Simulation summary

[r²SCAN] strontium lead oxide Sr5PbO6 (space group C2/m): mean Bader atomic volume of strontium = 16.8 Å^3, mean Bader atomic volume of lead = 22.8 Å^3, mean Bader atomic volume of oxygen = 16.6 Å^3
[r²SCAN shifted to the HSE06 gap] β-mercury tetraborate: RI at 589 nm (along a) = 1.95, b-axis refractive index at 589 nm = 1.97, nc(589 nm) = 1.96
[r²SCAN] niobium vanadium iron boride Nb2VFe5B2 (space group P4/mbm) (remark: metallic, and in good metals electrons carry most of the heat): B/G = 1.34, vl = 6.74 km s⁻¹, shear sound velocity = 4.12 km s⁻¹, average speed of sound = 4.55 km s⁻¹, TD = 609 K, minimum lattice thermal conductivity = 1.7 W/m-K
[r²SCAN] Fe-Cu compound Fe5Cu4 (space group I4/mmm): modulus of rigidity = 45 GPa, Young's modulus E = 124 GPa
[PBE+D3] nickel(II) orthosilicate (space group Fd-3m) (remark: D3 may have made this false): heat of formation = -1.55 eV/atom; vs experimental value: formation enthalpy = -1390 kJ/mol (powder, 298.15 K)
[r²SCAN] V-W-Cr compound V3W3Cr2 (space group Immm): density of states at the Fermi energy = 0.57 per eV per atom
[HSE06] Pt-Au-Al compound Pt2AuAl (space group P4/mmm) (remark: doubtful): mean Fermi speed = 13.45 10⁵ m/s
[r²SCAN] Y-Ir-Ga compound Y2Ir2Ga (space group C2/c): Bader partial charge averaged over Y sites = 1.69 e, Bader partial charge averaged over Ir sites = -1.69 e, Bader partial charge averaged over Ga sites = -0.01 e
[r²SCAN] Ba3InCl3F6 (space group P63/m): root-mean-square displacement of Ba along one axis at 0 K = 0.039 Å, root-mean-square displacement of In along one axis at 0 K = 0.037 Å, root-mean-square displacement of Cl along one axis at 0 K = 0.063 Å, root-mean-square displacement of F along one axis at 0 K = 0.066 Å
[r²SCAN] V-Ni-In compound VNi5In (space group P4/mmm): free-carrier plasma energy without interband screening = 2.15 eV, lowest principal unscreened plasma frequency = 1.93 eV, energy of the lowest plasmon mode = 11.25 eV, Q_LSP (−ε′/ε″) at 633 nm = 0.20, solar energy absorption of an opaque layer = 32 %, daylight transmission at 10 nm thickness = 12 %
[r²SCAN] La-Au-Al compound La3Au3Al (space group C2/m): density of states at the Fermi energy = 0.83 per eV per atom
[r²SCAN] uranium tantalum carbide UTaC2 (space group Pnma), (1 0 3) surface: surface energy γ = 2.59 J/m²